Calculated properties

LaFeCoP2 (No. 119) | MACE-MPA-0 (machine-learned potential) | lowest optical phonon at the zone centre (negative if imaginary) 80.03 cm⁻¹
Hf3Ru2Ni (No. 123) | SevenNet-l3i5 (machine-learned potential) (remark: without LO-TO splitting) | highest zone-center phonon 180 cm⁻¹
La2MoMnSi2C (No. 8) | r2SCAN meta-GGA | elastic constant (C11) 171 GPa | elastic constant (C12) 39.8 GPa | elastic constant (C13) 30.3 GPa | elastic constant (C22) 136 GPa | elastic constant (C23) 63.2 GPa | elastic constant (C33) 135 GPa
In3HfBr7 (No. 8) | r2SCAN+rVV10 | field gradient Vzz (Hf) -2.09 ×10²¹ V/m² | field gradient's asymmetry (Hf) 0.93 | quadrupole coupling size (Hf) 170 MHz | highest NQR line (Hf) 33.0 MHz
PuPt3 (No. 221) | r2SCAN meta-GGA | electrons per atom (filled shells, Pu 6d) 2.8 | band centre from the Fermi level (filled shells, Pu 6d) -4.07 eV | electrons per atom (filled shells, Pu 5f) 5.1 | band centre from the Fermi level (filled shells, Pu 5f) -1.63 eV | electrons per atom (filled shells, Pt 5d) 8.9 | band centre from the Fermi level (filled shells, Pt 5d) -3.44 eV
LaSiP3 (No. 14) | HSE06 + spin-orbit coupling | undoped Seebeck coefficient (900 K) -168 μV/K
RbSnInBr4Cl2 (No. 5), -2.4% (001) biaxial strain, out-of-plane dimension fixed | DFT (PBEsol) (remark: without LO-TO splitting) | highest zone-center phonon 241 cm⁻¹
MgV3Fe8 (No. 160) | PBEsol+DMFT | largest lasting moment of a d shell in the paramagnet 1.039 μB | largest instantaneous moment of a d shell 2.126 μB | mass enhancement of the quasiparticles 2.381
ErMn2 (10-11) surface (No. 194), Mn termination above Mn and ErMn | r2SCAN meta-GGA | work function 3.48 eV
Na2Ca3PaSe6 (C2/m) | r2SCAN+rVV10 | distance to the next valence band of its spin 1.70 eV | distance to the valence top of the other spin 1.62 eV
Zr3Pd12In (P4/mmm) | r2SCAN meta-GGA | permittivity at 633 nm (ε1) 21 | permittivity at 633 nm (ε2) 43
TiCu7Al5 (Imm2) | r2SCAN meta-GGA | states at the Fermi level per eV per atom of its element (Ti 3d) 1.47 | states at the Fermi level per eV per atom of its element (Cu 3d) 0.090 | states at the Fermi level per eV per atom of its element (Al 3p) 0.23
Ti2PdZn5 (I4/mmm) | r2SCAN meta-GGA | field gradient Vzz (Ti) 1.29 ×10²¹ V/m² | field gradient's asymmetry (Ti) 0.00 | quadrupole coupling size (Ti) 7.72 MHz | highest NQR line (Ti) 1.66 MHz | field gradient Vzz (Pd) -2.33 ×10²¹ V/m² | field gradient's asymmetry (Pd) 0.00
C4H6N4O3S2 (No. 2), under biaxial strain of -1% in the (100) plane | r2SCAN+D4 (remark: doubtful) | electron effective mass 3.28 electron masses
YPdIn (No. 62) | r2SCAN meta-GGA | mean Bader basin volume (Y) 16.4 Å³ | mean Bader basin volume (Pd) 26.0 Å³ | mean Bader basin volume (In) 23.3 Å³
Ca2CoWO6 (No. 146) | r2SCAN+U shifted to the HSE06 gap | refractive index at long wavelengths 2.15 | electronic permittivity 4.62 | refractive index at 589 nm 2.23 | birefringence at long wavelengths 0.031 | birefringence at 589 nm 0.034 | Abbe number 19
Ga4Al3NP6 (No. 160) | HSE06 hybrid DFT | volume 19.0 Å³ per atom
GaAl4AsSb4 (No. 160), under biaxial strain of -3% in the (0001) plane | TM (remark: doubtful: the cell isn't fully relaxed) | energy relative to the unstrained cell 19.06 meV/atom | mean in-plane stress, positive in tension -3.826 GPa
Fe4OF6 (No. 15) | r2SCAN+U | electrons per atom (filled shells, Fe 3d) 6.1 | band centre from the valence band top (filled shells, Fe 3d) -3.35 eV | electrons per atom (filled shells, O 2p) 5.3 | band centre from the valence band top (filled shells, O 2p) -3.96 eV | electrons per atom (filled shells, F 2p) 5.7 | band centre from the valence band top (filled shells, F 2p) -5.42 eV
In5BAs6 (No. 6) | DFT (PBEsol) | shear modulus (Hill average) 16.15 GPa | Young's modulus (Hill average) 44.53 GPa | Poisson's ratio (Hill average) 0.379 | Vickers hardness (empirical estimate) 2.438 GPa | longitudinal speed of sound in a polycrystal 3.824 km/s | transverse speed of sound in a polycrystal 1.689 km/s
barium hexafluorogermanate (01-12) (R-3m)/barium stannate (110) (Pm-3m) | r2SCAN+rVV10 with HSE06 band edges | valence offset (film less substrate) -2.88 eV | conduction offset (film less substrate) 3.09 eV
MgFeF4 (No. 15) | r2SCAN+U | volume 11.2 Å³ per atom
WAlO4 (No. 65), uniaxial [001] strain of -4.5%, laterally clamped | r2SCAN meta-GGA | density of states within about 0.2 eV of the Fermi level 0.145 states/eV per atom | energy relative to the unstrained cell 33.55 meV/atom | uniaxial stress, positive in tension -25.40 GPa
YCr2Al20 (No. 227) | r2SCAN + spin-orbit coupling | orbital moments (spins along a, Cr) -0.007 μB
TaPd2Pt (I-4m2) | r2SCAN meta-GGA | bulk modulus 251 GPa
AcFeCoB2 (No. 119) | r2SCAN meta-GGA | magnetic moment 0.04 μB per atom
zinc-blende scandium nitride | SevenNet-0 (machine-learned potential) | volume 14.7 Å³ per atom; vs measured: ScN (Fm-3m): volume 10.94 Å³/atom (diffraction)
MoCuAsS (No. 160) | r2SCAN+rVV10 | volume 16.3 Å³ per atom
WMoO3 (11-20) surface (No. 161) | r2SCAN+U | surface energy 1.82 J/m²
BaAg2In2 (No. 139) | r2SCAN meta-GGA | resistivity times mean free path along worst axis 20.8 ×10⁻¹⁶ Ω m²
Ce2CuBr8 (No. 1) | r2SCAN+rVV10 | site moments (Cu) 0.47 μB
(ZrO2)0.65(BaO)0.19(TiO2)0.16 glass | r2SCAN+rVV10 (remark: a learned potential made the glass) | density 5.20 g/cm³